{"formula": "Ca6Se5Te", "sg": "C2/m", "xc": "r²SCAN+rVV10", "average phonon frequency of the Ca atoms [cm⁻¹]": 174, "average phonon frequency of the Te atoms [cm⁻¹]": 106, "average phonon frequency of the Se atoms [cm⁻¹]": 127}
{"formula": "K2NbCl6", "sg": "P4/mnc", "xc": "PBEsol+U", "remark": "has imaginary modes; without LO-TO splitting", "top zone-centre optical mode [cm⁻¹]": 325}
{"formula": "rock-salt EuS", "sg": "Fm-3m", "xc": "r²SCAN+rVV10", "mean atomic volume [A^3/atom]": 24.8, "measured": "volume 26.58 Å³/atom (diffraction)"}
{"formula": "hexagonal BiO4P", "sg": "P3121", "xc": "r²SCAN shifted to the HSE06 gap", "zero-frequency electronic refractive index": 1.83, "high-frequency relative permittivity": 3.33, "refractive index n (λ = 589 nm)": 1.86, "double refraction at long wavelengths": 0.054, "Δn(589 nm)": 0.058, "Abbe number": 38}
{"formula": "yttrium iron silicide (Y3FeSi3)", "sg": "C2/m", "xc": "DFT (r2SCAN)", "average Bader volume per Y atom [Å3]": 16.4, "average Bader volume per Fe atom [Å3]": 16.2, "average Bader volume per Si atom [Å3]": 25.2}
{"formula": "ScMnSi", "sg": "P-62m", "xc": "DFT (r2SCAN)", "average phonon frequency of the Sc atoms [cm⁻¹]": 207, "average phonon frequency of the Mn atoms [cm⁻¹]": 185, "average phonon frequency of the Si atoms [cm⁻¹]": 287}
{"formula": "TaW8", "sg": "I4/mmm", "xc": "DFT (r2SCAN)", "free-carrier plasma frequency [eV]": 6.20, "root mean square (RMS) electron velocity on the Fermi surface [×10⁵ m/s]": 8.04, "resistivity–mean free path product (ρλ) [×10⁻¹⁶ Ω m²]": 11.0, "lowest plasma frequency ωp [eV]": 6.05, "largest principal plasma frequency [eV]": 6.49, "figure of merit ρλ along the optimal transport axis [×10⁻¹⁶ Ω m²]": 9.91}
{"formula": "Cl4NaOTa", "sg": "C2", "xc": "rVV10", "bulk elastic modulus [GPa]": 25}
{"formula": "TeSe2", "sg": "R-3m", "case": "N on Se's site, in the growth that favours it most", "xc": "r²SCAN+rVV10 with HSE06 band edges", "E_form at the VBM (q = +3) [eV]": 3.10, "E_form at the VBM (q = +1) [eV]": 3.75, "E_form at the VBM (q = -1) [eV]": 3.59}
{"formula": "rubidium molybdenum chloride (Rb3MoCl6)", "sg": "P-31c", "xc": "r²SCAN+U+rVV10", "calculated smallest direct band-gap energy Eg,dir [eV]": 3.94}
{"formula": "FO4SeTl3", "sg": "I4/mcm", "case": "uniaxial ε_[001] = +2.4%, ε⊥ = 0", "xc": "HSE06@PBE", "calculated band-gap energy [eV]": 4.05}
{"formula": "ZrBr2", "sg": "P63/mmc", "case": "carriers: holes", "xc": "PBEsol, with HSE06's band energies", "relative contribution of acoustic modes to the resistivity of holes, to the nearest 5% [%]": 10, "hole DOS effective mass from the HSE06 band structure [m0]": 1.13}
{"formula": "intermetallic LaMg2Ag4", "sg": "I4/mmm", "xc": "PET-OMAD-S (machine-learned potential)", "frequency of the lowest Γ-point optical mode (negative values denote imaginary frequencies) [cm⁻¹]": 62.55}
{"formula": "ErNiAl4", "sg": "Cmcm", "xc": "DFT (r2SCAN)", "temperature coefficient of resistance (TCR) at 300 K [% per K]": 0.38, "77 K resistivity [μΩ cm]": 2.3, "8 nm wire resistivity at 300 K along the best of three axes [μΩ cm]": 23, "current-weighted MFP at 300 K [nm]": 9.9, "τ_Drude (300 K) [fs]": 14, "electronic part of the thermal conductivity at 300 K derived from the electrical resistivity via the W–F law [W m-1 K-1]": 42}
{"formula": "Y2O3 glass", "case": "point defect As(Y), site-averaged", "xc": "hybrid DFT (HSE06)", "remark": "this method missed its lab check; a learned potential made the glass", "vertical charge transition level above the VBM, charge +1 to +2 [eV]": 0.50, "vertical charge transition level below the CBM, charge +1 to +2 [eV]": 4.66, "vertical charge transition level above the VBM, charge +1 to 0 [eV]": 3.56, "vertical charge transition level below the CBM, charge +1 to 0 [eV]": 1.60, "vertical charge transition level above the VBM, charge -1 to 0 [eV]": 1.52, "vertical charge transition level below the CBM, charge -1 to 0 [eV]": 3.63}
{"formula": "NiRh2", "sg": "I4/mmm", "xc": "hybrid DFT (HSE06)", "remark": "without LO-TO splitting", "top zone-centre optical mode [cm⁻¹]": 268}